Task: estimate the r²SCAN result for the (001) surface of RbHgSbSe3 (#14) (4.2 Å film).
Answer: calculated electronic band gap 1.30 eV
As measured, bulk RbHgSbSe3 (P21/c) has an optical gap of 1.7 eV (roughly, at an unstated temperature, by diffuse reflectance).

Q: What does r²SCAN + SOC give for TaMnNiPt (#47)?
A: The orbital moment of Ta for a-axis magnetisation is -0.053 Bohr magnetons and the orbital magnetic moment of tantalum with spins along the b axis is -0.043 Bohr magnetons.

Task: estimate the r²SCAN+rVV10 result for non-crystalline Ge0.37Sb0.14Te0.49 (remark: a learned potential made the glass).
Answer: specific heat capacity in the harmonic approximation at 100 K 0.186 J/(g K), specific heat capacity in the harmonic approximation at 150 K 0.209 J/(g K), specific heat capacity in the harmonic approximation at 200 K 0.219 J/(g K), specific heat capacity in the harmonic approximation at 250 K 0.225 J/(g K), specific heat capacity in the harmonic approximation at 300 K 0.227 J/(g K) and specific heat capacity in the harmonic approximation at 400 K 0.230 J/(g K)

Q: What does r²SCAN with HSE06 band edges give for a native Au interstitial in Au3ScO6 (#2) (remark: further charges may be stable)?
A: The triple donor level (+3/+2) above Ev is 0.55 eV, the triple donor level (+3/+2) below Ec is 1.99 eV, the double donor level (+2/+1) above Ev is 0.70 eV, the double donor level (+2/+1) below Ec is 1.84 eV, the donor level (+1/0) above Ev is 1.03 eV and the donor ionization energy (+1/0) is 1.51 eV.

Q: What does HSE06 + SOC give for holes in SrYAuTe3 (#11)?
A: The Seebeck coefficient at 900 K and a carrier concentration of 1e+18 cm⁻³ is 435 uV/K, the Seebeck coefficient at 900 K and a carrier concentration of 1e+19 cm⁻³ is 363 uV/K, the Seebeck coefficient at 900 K and a carrier concentration of 1e+20 cm⁻³ is 182 uV/K and the Seebeck coefficient at 900 K and a carrier concentration of 1e+21 cm⁻³ is 58 uV/K.

Q: What does r²SCAN+rVV10 give for PdAs2(100) on an Ag2ZnSnS4(001) substrate?
A: The shortest nearest-neighbor distance across the interface is 2.52 Å and the interface dipole is -0.105 eV.

Q: What does r²SCAN give for Y6Al3S14 (#143)?
A: The E_form is -1.94 eV per atom.

Q: What does r²SCAN give for Zr2PtBe2 (#127)?
A: The DOS(EF) is 0.61 per eV per atom.

Q: What does r²SCAN+rVV10 give for C3H9N9O2 (#4)?
A: The N 2p orbital occupancy per atom is 3.3 and the barycentre of the filled part of the N 2p band referenced to the valence band edge Ev is -4.79 eV.

Task: estimate the r²SCAN+rVV10 result for NHS2O4F2 (P21).
Answer: bulk modulus K 15 GPa

Task: estimate the r²SCAN result for Cu6ZnSi (#187).
Answer: plasma energy 6.96 eV, Fermi-surface rms average of vF 8.73 ×10⁵ m/s, ρ0 × λ 9.37 ×10⁻¹⁶ Ω m², ωp,min 6.37 eV, Drude plasma energy (maximum over directions) 8.00 eV and best-axis ρλ 7.19 ×10⁻¹⁶ Ω m²

Q: What does r²SCAN give for the (21-31) surface of Nb6Ni16Ge3As4 (#166) (no spin)?
A: The specific surface energy is 1.91 J m-2.

Q: What does r²SCAN give for KErP4O12 (#4)?
A: The electron band mass is 0.53 m₀.

Task: estimate the r²SCAN+rVV10 result for Cc Cu2SiSe3(010) on P-4m2 CdZnTe2(100) [zincblende (110)].
Answer: work of separation W_sep 0.271 J m-2, shortest nearest-neighbor distance across the interface 2.66 Å and interface dipole 0.528 eV

Q: What does r²SCAN give for ScFe4In (F-43m)?
A: The Sc 3d PDOS at EF (states/eV/Sc atom) is 0.64, the Fe 3d PDOS at EF (states/eV/Fe atom) is 0.82, the In 5s PDOS at EF (states/eV/In atom) is 0.019 and the In 5p PDOS at EF (states/eV/In atom) is 0.55.

Q: What does r²SCAN+rVV10 give for CsRb2KCl4 (#10)?
A: The average Bader charge of Cs is 0.84 e, the average Bader charge of Rb is 0.85 e, the average Bader charge of K is 0.87 e and the average Bader charge of Cl is -0.85 e.